Within DFT-r2SCAN, Li5ReN4 in Pmmn (at 600 K) is found to have a cubic forces at classical thermal displacements percent of harmonic of 24, a four phonon percent of heat carrying phonons scattering of 8 and a tunnelling percent of conductivity of 16.
Within DFT-r2SCAN, Gd₂CoSi₂ in C2/m, No. 12 is found to have a volume of 19.3 Å³/atom. As measured, Gd2CoSi2 (C2/m) has a volume of 19.35 Å³/atom (diffraction).